Compound & Symmetry & Case & Functional & Remark & Result & experimental value \\
\hline
KGeON & Pca2_1, no. 29 & - & r²SCAN & - & F_vib including zero-point energy at 50 K 66 meV per atom; F_vib including zero-point energy at 100 K 64 meV per atom; F_vib including zero-point energy at 200 K 53 meV per atom; F_vib including zero-point energy at 298 K 34 meV per atom; F_vib including zero-point energy at 600 K -59 meV per atom; F_vib including zero-point energy at 1000 K -238 meV per atom & - \\
manganochromite (MnCr2O4) & - & - & HSE06 & - & calculated electronic band gap 3.92 eV & band gap 2.5 eV (single crystal, 10 K, optical conductivity onset from reflectivity) \\
Li8Mn2Fe2O11 & P1, no. 1 & - & HSE06 & - & calculated electronic band gap 2.47 eV & - \\
CsBaCuF6 & C2/m, no. 12 & - & r²SCAN & - & occupation n_2p per F atom 5.7; occupied F 2p band centre relative to the VBM -1.90 eV & - \\
UCu2As2 & P-3m1, no. 164 & - & r²SCAN & - & largest atomic magnetic moment 2.12 Bohr magnetons; μ_0M 0.00 T; unsigned degree of spin polarisation at E_F 0.00 %; E(lowest non-FM order) − E(FM) -17.9 meV per magnetic atom & - \\
CSe2 & P4_2/mnm, no. 136 & at 4.5 GPa & GLLB-SC & - & calculated E_g^dir 2.086 eV & - \\
Ir2GeSb & Pmc21 & - & r²SCAN & - & size of the Sb NMR quadrupolar coupling C_Q 137 MHz; highest-frequency Sb NQR line 36.8 MHz & - \\
SrLaAgS3 & Cmcm, no. 63 & - & r2SCAN+rVV10 shifted to the HSE06 gap & - & long-wavelength refractive index 2.42; high-frequency dielectric constant ε_∞ 5.84; refractive index at 589 nm 2.56; birefringence in the long-wavelength limit 0.057; Δn at 589 nm 0.061; Abbe number (ν_d) 13 & - \\
C2Cl4N3P & Cmcm, no. 63 & - & r2SCAN+D3(BJ) & doubtful & effective mass of electrons 4.37 m_e & - \\
WTaTe4 & Cmm2 & - & vdW-DF & doubtful: it includes the strain energy of another functional's geometry & formation energy -0.02 eV/atom & - \\
PbS2 & I4/mcm, no. 140 & - & r2SCAN+rVV10 & - & elongation of the equilibrium crystal shape 1; ECS flatness 1.22; percentage of total facet area from the dominant form in the equilibrium morphology 64 %; Wulff-averaged surface energy 0.45 J m⁻²; energy of formation of a 5 nm nanocrystal -0.336 eV/atom; equilibrium morphology sphericity 0.93 & - \\
YGaS3 & Ama2, no. 40 & sulfur self-interstitial & r2SCAN+rVV10 with HSE06 band edges & further charges may be stable & (0/2-) defect level above the top of the valence band 2.02 eV; (0/2-) defect level below the bottom of the conduction band 0.83 eV & - \\
Ag3PO4 & C2/c, no. 15 & - & GW (G0W0 from r2SCAN) & - & calculated electronic band gap 2.07 eV & - \\
Sr8RhSi2O14 & C2, no. 5 & - & r²SCAN & - & bulk modulus B 96 GPa & - \\
CaRu2Ge2(103) surface & I4/mmm, no. 139 & terminated by Ru over Ge & r²SCAN & - & surface energy γ 1.44 J m⁻² & - \\
ZrTi4In & Cmmm & - & r²SCAN & - & zirconium 4d density of states at the Fermi energy per eV per zirconium atom 1.35; titanium 3d density of states at the Fermi energy per eV per titanium atom 0.88; indium 5s density of states at the Fermi energy per eV per indium atom 0.007; indium 5p density of states at the Fermi energy per eV per indium atom 0.15 & - \\
KMgPu2Cl8 & P2/m, no. 10 & - & r2SCAN+rVV10 & - & calculated electronic band gap 0.00 eV & - \\
Rh2ZnSn & Fm-3m & - & r²SCAN & - & L* 75; colour parameter a* -3; b* coordinate in CIELAB colour space 6; chroma (C*_ab) 6 & - \\
Ba8Au3Si43 & R32, no. 155 & - & r²SCAN & - & mean Ba Bader volume 25.8 Å^3; mean Au Bader volume 26.3 Å^3; mean Si Bader volume 19.6 Å^3 & - \\
SrMnGe(100) surface & P4/nmm, no. 129 & 4.0 Å thick film & HSE06 & doubtful: it includes the strain energy of another functional's geometry & surface energy γ 0.89 J m⁻² & - \\
Sc3Pd4Sn & P4/mmm, no. 123 & - & r²SCAN & - & modulus of rigidity (G) 32.4 GPa; elastic modulus 89.5 GPa; Poisson coefficient 0.38; density 7.94 g/cm3; bulk modulus of elasticity 125 GPa; A^U 1.5 & - \\
Tl2YGaBr6 & R3, no. 146 & - & r2SCAN+rVV10 & - & calculated electronic band gap 3.10 eV & - \\
Y2NiRuO6 & P21/c & at 300 K & r2SCAN+U & - & κ_L along a 5.9 W m⁻¹ K⁻¹; lattice thermal conductivity along the b axis 7.0 W m⁻¹ K⁻¹; κ_L,c 6.3 W m⁻¹ K⁻¹ & - \\
Pb2CdTeO6 & C2/c, no. 15 & neutral cadmium-site vacancy, cadmium-rich environment & r²SCAN & - & E_f (unrelaxed) 5.57 eV; ΔM_tot 0.0 Bohr magnetons & - \\
NaCaNi & P-3m1, no. 164 & - & r²SCAN & - & imaginary part of the dielectric constant due to interband transitions at 0.5 eV 34; imaginary part of the dielectric constant due to interband transitions at 0.75 eV 21; imaginary part of the dielectric constant due to interband transitions at 1 eV 13; imaginary part of the dielectric constant due to interband transitions at 1.25 eV 8.8; imaginary part of the dielectric constant due to interband transitions at 1.5 eV 7.8; imaginary part of the dielectric constant due to interband transitions at 2 eV 5.9 & - \\
Li & I4/mmm, no. 139 & - & rev-vdW-DF2 & - & bulk modulus B 14 GPa & Li (phase not stated): bulk modulus 12 GPa (195 K, cubic, from single-crystal elastic constants) \\
Ca4Al3Si & Pmm2, no. 25 & - & r²SCAN & - & unscreened intraband plasma energy 3.18 eV; minimum unscreened plasma energy over polarizations 2.07 eV; ħω of the lowest plasmon 11.91 eV; plasmonic figure of merit −ε′/ε″ at 633 nm 0.23; solar absorptance of an opaque sample 50 %; light transmittance τ_v of a 10 nm layer 36 % & - \\
Sn4CSi3 & Amm2, no. 38 & (001) plane strained biaxially by -1% & PET-MAD-S 1.6 (machine-learned potential) & - & volume 24.0 Å³ per atom & - \\
BaSrMgS3 & Pnma, no. 62 & - & r2SCAN+SOC & - & hole-band spin splitting 0.00 meV; valence-band spin-splitting coefficient α 0.00 eV Å; spin splitting of the conduction band 0.00 meV; coefficient α of the linear-in-k spin splitting in the conduction band 0.00 eV Å & - \\
CoNb2S6 & P-1, no. 2 & - & r2SCAN+rVV10 & - & mean Co Bader volume 12.0 Å^3; mean Nb Bader volume 11.7 Å^3; mean S Bader volume 22.6 Å^3 & - \\
DyCuOSe & P4/nmm, no. 129 & - & r²SCAN & - & mean Dy Bader volume 14.4 Å^3; mean Cu Bader volume 13.1 Å^3; mean O Bader volume 12.0 Å^3; mean Se Bader volume 25.5 Å^3 & - \\
BF2 & P2_1/c, no. 14 & at 4 GPa & r2SCAN+D3(BJ) & - & lowest optical-branch frequency at the BZ center (negative for an imaginary mode) 22.14 cm-1 & - \\